Computed values

Ce2Rh3Bi5 in Cmc21 by DFT-r2SCAN -> magnetisation μ_0M 0.008 T, spin polarization at the Fermi level 29 %
C1 Ge4 Si1 in I-4m2, tetragonal, Al_Ge (next to 2 C and 2 Ge), 1 in 20 by DFT-r2SCAN -> average DOS within approximately ±0.4 eV of the Fermi level 0.125 states/eV per atom
Ir6 La4 O19 in I23, cubic by r2SCAN, Reuss's bound at 300 K -> r2SCAN Reuss-averaged bulk modulus at 300 K 130.2 GPa
Cl7 Cs1 Pu2 in Cmmm, orthorhombic by r2SCAN+U -> modulus of the Pu atomic spin moment with SO coupling 4.55 μ_B
HfTiMoAu in P4mm by DFT-r2SCAN -> Im ε_inter at ħω = 0.5 eV 67, Im ε_inter at ħω = 0.75 eV 31, Im ε_inter at ħω = 1 eV 29, Im ε_inter at ħω = 1.25 eV 26, Im ε_inter at ħω = 1.5 eV 19, Im ε_inter at ħω = 2 eV 23
Al1 Hf2 Si1 in Amm2, orthorhombic by DFT-r2SCAN -> N(E_F) 0.47 per eV per atom
Ta3Re3S11Cl in P1, middle pair by HSE12s -> average DOS within approximately ±0.4 eV of the Fermi level 0.157 states/eV per atom
Cu3B6O12·H2O in Fdd2, orthorhombic by DFT-r2SCAN -> energy above the convex hull 23 meV per atom, cohesive energy E_c 5.71 eV atom⁻¹, density ρ 4.10 g/cm^3
orthorhombic PtF4(100) covered by tetragonal TiAl(101) by r2SCAN+rVV10 with HSE06 band edges (remark: this method failed a lab check: a barrier's change between two metals on one substrate) -> Schottky barrier to the conduction band 1.71 eV, Schottky barrier to the valence band 1.59 eV
Zr(Se2O5)(SeO4) in Cc by DFT-r2SCAN -> band gap pressure coefficient 46.7 meV/GPa, calculated volume deformation potential of the band gap a_V -1.74 eV, calculated volume deformation potential of the minimum direct band gap -0.98 eV, bulk modulus 37.2 GPa
As1 La4 P1 Se2 in P2/m, monoclinic by r2SCAN+rVV10 -> incompressibility 75 GPa
Li3 O4 V1 in Pmn2_1, orthorhombic by DFT-r2SCAN -> single-crystal elastic constant C11 125 GPa, single-crystal elastic constant C12 52.5 GPa, single-crystal elastic constant C13 44.9 GPa, single-crystal elastic constant C22 122 GPa, single-crystal elastic constant C23 43.4 GPa, single-crystal elastic constant C33 103 GPa
Mn2(PO4)F in C2/c by r2SCAN+U -> mean on-site interatomic force constant (IFC) for Mn 142 N/m, mean on-site interatomic force constant (IFC) for P 1008 N/m, mean on-site interatomic force constant (IFC) for O 335 N/m, mean on-site interatomic force constant (IFC) for F 81 N/m
Ge1 Ir2 Sn1 in P2_1/c, monoclinic by DFT-r2SCAN -> E_form -0.32 eV atom⁻¹
Na2 O10 U1 W2 in P-1, triclinic by DFT-r2SCAN -> energy above the convex hull 0.0 meV per atom, cohesive energy E_c 6.08 eV atom⁻¹, density ρ 6.60 g/cm^3, ΔH_f (incl. SOC) -2.615 eV atom⁻¹
amorphous Sb23Si6Te60S11 by r2SCAN with HSE06's shift (remark: a learned potential made the glass) -> n (λ = 1550 nm) 4.414
C1 Nb2 Sn1 in C2/m, monoclinic by DFT-r2SCAN -> Im ε_inter at ħω = 0.5 eV 60, Im ε_inter at ħω = 0.75 eV 39, Im ε_inter at ħω = 1 eV 36, Im ε_inter at ħω = 1.25 eV 28, Im ε_inter at ħω = 1.5 eV 19, Im ε_inter at ħω = 2 eV 15
Hf1 O9 V3 in Cc, monoclinic by r2SCAN+U -> Curie transition temperature 4.2 K, T_MF 6.9 K, paramagnetic Curie–Weiss temperature 6.9 K, bandwidth of the spin-wave dispersion 6.7 meV, magnon stiffness 15 meV Å², micromagnetic exchange constant 0.03 pJ/m
Pt5 Ti1 in Cmmm, orthorhombic by SevenNet-0 (machine-learned potential) -> min. optical phonon freq. at Γ (imag. as negative) 42.74 cm⁻¹
Hf2 N2 S1 in P-3m1, trigonal, S_N by r2SCAN with HSE06 band edges -> (+/0) CTL above the VBM 1.75 eV, donor ionization energy (+/0) 0.01 eV
B19 TiPt in Pmma, Ti 2p core level, reference: titanium, in space group 194 by DFT-r2SCAN -> BE relative to E_F 453.69 eV, shift in binding energy -0.11 eV, core-level shift excluding final-state screening 0.49 eV, screening contribution to ΔE_B -0.61 eV
WSb2 in C2/m by r2SCAN+rVV10 -> net magnetic moment μ 0.00 μ_B/atom
Br6 Hg1 Ni2 in P-31m, trigonal by r2SCAN+U+rVV10 -> NN Ni–Br separation 2.57 Å, NN Hg–Br separation 2.79 Å
Heusler TaNi2Al by DFT-HSE06 -> Poisson's ratio from the Hill-averaged bulk and shear moduli 0.346, longitudinal sound velocity v_l (polycrystalline) 5.420 km s⁻¹, polycrystalline transverse sound velocity 2.631 km s⁻¹, Debye temperature derived from elastic moduli 373.9 K; vs experiment: Debye temperature 299 K (calorimetric, low-temperature specific heat)
As2 Pd3 Pt1 in Cmc2_1, orthorhombic by DFT-r2SCAN -> E_form -0.36 eV atom⁻¹
Mg2 Pt9 W1 in P4/mmm, tetragonal by DFT-r2SCAN -> V_zz(Mg) 0.13 ×10²¹ V/m², EFG asymmetry parameter η at the Mg site 0.00, unsigned quadrupole coupling constant (QCC) of Mg 0.623 MHz, highest pure quadrupole resonance frequency of magnesium 0.187 MHz, V_zz(W) 1.67 ×10²¹ V/m², EFG asymmetry parameter η at the W site 0.00
Zn4P6N12S in I-43m, -1.5% uniaxial strain along [111] by DFT-HSE06 -> calculated lowest direct bandgap 5.998 eV
B6 Ba7 Ge1 O18 in R-3, rhombohedral, at 600 K by DFT-r2SCAN -> ω at 50% κ_ph accumulation (100 nm grains) 41 cm⁻¹, ω at 90% κ_ph accumulation (100 nm grains) 170 cm⁻¹
Li4 Se8 U1 Y3 in R-3m, rhombohedral by DFT-r2SCAN -> NN Li–Se separation 2.82 Å, NN Y–Se separation 2.87 Å, NN U–Se separation 2.93 Å
Co1 Fe1 Te2 in P-3m1, trigonal by rev-vdW-DF2 (remark: doubtful: it includes the strain energy of another functional's geometry) -> alloy formation enthalpy from the P63/mmc parent compounds CoTe and FeTe -0.643 meV per atom
As1 Pd6 Sn2 in P-62m, hexagonal by DFT-r2SCAN -> N(E_F) 0.20 per eV per atom
Ag1 F6 Tl1 Zn1 in P-31c, trigonal by DFT-r2SCAN -> 298 K rms displacement ⟨u_c²⟩^(1/2) of fluorine atoms 0.179 Å, rms vibrational amplitude of fluorine in a direction perpendicular to c at 298 K 0.156 Å